Calculated properties

Within r2SCAN+rVV10, ZnTl₂Cl₄ (space group #11) is found to have a calculated minimum direct energy gap of 4.03 eV and a bandgap calculated with spin–orbit coupling (SOC) of 3.64 eV. The (01-18) surface of CdInPS (space group R3m) (ending in CdInPS over CdInPS) was studied in r2SCAN+rVV10, where its average surface energy of the two slab faces equals 0.71 J m⁻² and its azimuthally averaged mean surface stress (tensile > 0) equals 0.4 N/m. CuGeO₃ (space group #55) was studied in r2SCAN, where its electron effective mass m_e* along the c direction equals 7.2 m₀. MgTlSbBr₆ (space group #149) (under 1 GPa pressure) was studied in v2-sregTM, where its m_e* equals 1.07 m₀. Within r2SCAN+rVV10 shifted to the HSE06 gap, HfGeSe4 (space group Cmc21) is found to have a long-wavelength refractive index of 3.01, a high-frequency dielectric constant of 9.07, a refractive index at 589 nm of 3.45, a long-wavelength birefringence of 0.344, a Δn at 589 nm of 0.637 and a direct optical absorption onset E_onset at 1 μm⁻¹ of 1.69 eV. Within PBEsol, Se(O) (4-fold site) in antiferrodistortive TiSrO₃ (1/24 substitution) is found to have a calculated widest band gap in the vicinity of the Fermi level of 1.502 eV and a calculated energy of the lowest unoccupied state relative to the highest occupied state of 1.502 eV. In experiments on undoped TiSrO3 (I4/mcm), the band gap is 3.2 eV (single crystal, 4.2 K, spectroscopic ellipsometry). Within r2SCAN, MoTiB (space group #63) (remark: metallic, and in good metals electrons carry most of the heat) is found to have a Wiedemann–Franz estimate of κ_e at T = 300 K of 68 W/(m K), a B/G of 1.75, a speed of sound (longitudinal) of 7.64 km/s, a transverse acoustic velocity of 4.35 km/s, a Debye sound velocity v_D of 4.84 km/s, a Debye temperature T_D of 626 K and a glass limit of κ_lat of 1.7 W/(m K). Pt(Ir) in IrV₃Zr₂ (space group #166) (with 12.5% platinum) was studied in PBEsol (remark: doubtful: the average over energy may be far from the value at the Fermi level itself, and can even change the other way), where its density of states N(E) averaged over approximately E_F ± 0.4 eV equals 0.902 states/eV per atom. V4Mo2In3C3 (space group C2/c) was studied in r2SCAN, where its V_zz(Mo) equals -0.77 ×10²¹ V/m², its EFG asymmetry parameter η at the Mo site equals 0.88, its magnitude of the Mo quadrupole coupling constant equals 0.412 MHz and its highest zero-field quadrupole resonance frequency of the Mo nuclei equals 0.111 MHz. TaAgCl₆ (space group #148) ((0001) biaxial strain, ε = +1.5%) was studied in r2SCAN, where its lowest optical phonon frequency at Γ (imaginary shown as negative) equals 44.12 1/cm. CoRu₃Sc₂ (space group #166) was studied in PBEsol, where its atomic volume equals 15.1 A^3/atom. CuFeCm₂O₆ (space group #14) was studied in r2SCAN+U, where its local magnetic moment on Cu equals -0.87 Bohr magnetons and its local magnetic moment on Fe equals 3.79 Bohr magnetons.